DFT results

Crystal, Space group, System, Theory, Calculated lowest direct bandgap [eV], experiment
monoclinic HfO2, P21/c, "(010) surface, 10.3 Å film", HSE06, 2.929, "bulk HfO2 (monoclinic, P21/c): smallest direct gap 5.61 eV (powder, 300 K, diffuse reflectance)"
2H-tungsten diselenide, -, sheared by +3% between the [1-100] and [0001] axes, B3PW91, 2.598, "WSe2 (P63/mmc): smallest direct gap 1.69 eV (as the energy of the A exciton, extrapolated to 0 K, by reflectance contrast spectroscopy, on a flake 20 nm thick)"
matlockite PbFCl, -, -, PBE0@PBE, 5.257, "band gap 5.2 eV (single crystal, reflection spectroscopy)"
scheelite-type barium molybdate, -, -, HSE06@PBE, 5.866, band gap 4.43 eV (Urbach fit of absorption edge)